First-principles data

[r2SCAN] ScAu₅Zn₆ [Immm]: hull distance = 66 meV per atom, energy of cohesion = 2.80 eV per atom, density of states at the Fermi energy = 0.28 per eV per atom, γ_bare = 8.0 mJ/(mol K²), mass density = 12.23 g/cc, spin-orbit-corrected formation energy per atom = -0.312 eV per atom
[r2SCAN] Pd₄PtAg₃ [C2/m]: hull distance = 31 meV per atom, energy of cohesion = 3.88 eV per atom, density of states at the Fermi energy = 1.01 per eV per atom, γ_bare = 18.96 mJ/(mol K²), mass density = 12.45 g/cc, spin-orbit-corrected formation energy per atom = -0.038 eV per atom
[r2SCAN] NbWIr₂ [Pmmm]: hull distance = 55 meV per atom, energy of cohesion = 7.60 eV per atom, density of states at the Fermi energy = 0.64 per eV per atom, γ_bare = 6.00 mJ/(mol K²), mass density = 17.89 g/cc, spin-orbit-corrected formation energy per atom = -0.428 eV per atom
[r²SCAN+rVV10] CsAg₂ReBr₈ [P1̄]: hull distance = 52 meV per atom, energy of cohesion = 2.92 eV per atom, density of states at the Fermi energy = 0.35 per eV per atom, γ_bare = 10.0 mJ/(mol K²), mass density = 5.36 g/cc, spin-orbit-corrected formation energy per atom = -0.661 eV per atom
[r2SCAN] LaAmN₂ [R3̄m]: hull distance = 44 meV per atom, energy of cohesion = 5.32 eV per atom, density of states at the Fermi energy = 0.52 per eV per atom, γ_bare = 4.92 mJ/(mol K²), mass density = 10.04 g/cc, spin-orbit-corrected formation energy per atom = -1.432 eV per atom
[r²SCAN+rVV10] TlLuSe2 [R-3m]: phonon contribution to the entropy (T = 50 K) = 38.4 J/(mol K), phonon contribution to the entropy (T = 100 K) = 85.6 J/(mol K), phonon contribution to the entropy (T = 200 K) = 147.2 J/(mol K), phonon contribution to the entropy (T = 298 K) = 185.6 J/(mol K), phonon contribution to the entropy (T = 600 K) = 254.4 J/(mol K), phonon contribution to the entropy (T = 1000 K) = 305.2 J/(mol K)
[PET-OMAD-S (machine-learned potential)] rocksalt PbTe: mean coefficient of linear thermal expansion at T = 300 K = 25.31 ppm/K, average Grüneisen parameter at 300 K = 2.518, constant-pressure heat capacity (Cp) at 300 K = 52.22 J/(mol K), third-law entropy at 298.15 K = 110.98 J/(mol K) [experiment: linear thermal expansion coefficient 20 10⁻⁶/K (rock-salt, 300 K), Grüneisen parameter 2 (approximate value), heat capacity 50.2 J/(mol K) (rocksalt, 300 K), standard entropy 110 J/(mol K) (298.15 K, evaluated compilation)]
[r2SCAN] BaPtZn [P6₃/mmc]: hull distance = 0.0 meV per atom, energy of cohesion = 3.80 eV per atom, density of states at the Fermi energy = 0.39 per eV per atom, γ_bare = 2.73 mJ/(mol K²), mass density = 8.45 g/cc, spin-orbit-corrected formation energy per atom = -0.703 eV per atom
[r2SCAN] Hf₂TaRh [P4/mmm]: hull distance = 32 meV per atom, energy of cohesion = 6.98 eV per atom, density of states at the Fermi energy = 0.69 per eV per atom, γ_bare = 6.52 mJ/(mol K²), mass density = 14.41 g/cc, spin-orbit-corrected formation energy per atom = -0.457 eV per atom
[r2SCAN] Ag₃In with Ni substituted for 5 of the 15 Ag atoms (remark: it fails the test of stability): ΔV/V on formation from the elements = -8.20 %, energy of formation ΔEf = 0.00767 eV/atom, energy above competing phases = 0.11 eV/atom
[r2SCAN] Sr₂Mg₁₇ [P6₃/mmc]: phonon contribution to the entropy (T = 50 K) = 53 J/(mol K), phonon contribution to the entropy (T = 100 K) = 200 J/(mol K), phonon contribution to the entropy (T = 200 K) = 452 J/(mol K), phonon contribution to the entropy (T = 298 K) = 625 J/(mol K), phonon contribution to the entropy (T = 600 K) = 946 J/(mol K), phonon contribution to the entropy (T = 1000 K) = 1186 J/(mol K)
[r2SCAN] Ag2Mg2AsO6 [C2/m]: hull distance = 88 meV per atom, energy of cohesion = 4.20 eV per atom, density of states at the Fermi energy = 0.23 per eV per atom, γ_bare = 6.1 mJ/(mol K²), mass density = 5.41 g/cc
[PBEsol+DMFT] V4WC4 [I4/m]: γ = 11.763 mJ/(mol K²)
[r2SCAN] Zr₄SbN₂S [P6̄m2]: hull distance = 110 meV per atom, energy of cohesion = 6.26 eV per atom, density of states at the Fermi energy = 0.31 per eV per atom, γ_bare = 5.92 mJ/(mol K²), mass density = 7.00 g/cc, spin-orbit-corrected formation energy per atom = -1.535 eV per atom
[r2SCAN] PdIn₄ [I4/mmm]: energy of cohesion = 3.00 eV per atom, density of states at the Fermi energy = 0.43 per eV per atom, γ_bare = 5.10 mJ/(mol K²), mass density = 7.65 g/cc
[r2SCAN] Ti₂Pd₃Cu [P4mm]: hull distance = 0.0 meV per atom, energy of cohesion = 4.83 eV per atom, density of states at the Fermi energy = 0.36 per eV per atom, γ_bare = 5.16 mJ/(mol K²), mass density = 8.99 g/cc
[r2SCAN] Cu₆Sn₅ co-doped with Au (4 of 12 Cu sites) and Ga (5 of 10 Sn sites): ΔV/V on formation from the elements = -3.30 %, energy of formation ΔEf = -0.108 eV/atom, energy above competing phases = 0.044 eV/atom
[PBEsol+DMFT] TiW3 [C2/m]: γ = 7.496 mJ/(mol K²)
[PBEsol] Au₂SnSb₂ [R3̄m]: minimum optical phonon frequency ω_min at the Γ point (imaginary modes negative) = 53.42 1/cm, mean coefficient of linear thermal expansion at T = 300 K = 13.40 ppm/K, average Grüneisen parameter at 300 K = 1.956, constant-pressure heat capacity (Cp) at 300 K = 127.30 J/(mol K), third-law entropy at 298.15 K = 250.05 J/(mol K)
[r2SCAN] MnRhGe [Pnma]: hull distance = 23 meV per atom, energy of cohesion = 4.69 eV per atom, density of states at the Fermi energy = 0.26 per eV per atom, γ_bare = 1.86 mJ/(mol K²), mass density = 8.57 g/cc
[r²SCAN+rVV10, harmonic] La2PoI2 [P-3m1]: upper limit of the r2SCAN phonon spectrum = 150 1/cm, r2SCAN vibrational entropy at 298 K = 256.5 J/(mol K), most negative phonon frequency with r2SCAN+rVV10 (imaginary shown as negative, 0 if no mode is imaginary) = 0 1/cm
[PET-OMAD-S (machine-learned potential)] chalcopyrite CdGeP₂ [I4̄2d]: mean coefficient of linear thermal expansion at T = 300 K = 5.131 ppm/K, average Grüneisen parameter at 300 K = 0.656, constant-pressure heat capacity (Cp) at 300 K = 89.64 J/(mol K), third-law entropy at 298.15 K = 123.12 J/(mol K) [experiment: linear thermal expansion coefficient 3.2 10⁻⁶/K (300 K), standard entropy 135.6 J/(mol K)]
[PBEsol+DMFT] Nb [R3̄m]: γ = 3.852 mJ/(mol K²) [experiment: Nb (Im-3m): Sommerfeld coefficient 7.8 mJ/(mol K²) (normal state, critically selected value, low-temperature calorimetry)]
[PBEsol+DMFT] Sc2Ni2Zn [Immm]: γ = 8.040 mJ/(mol K²)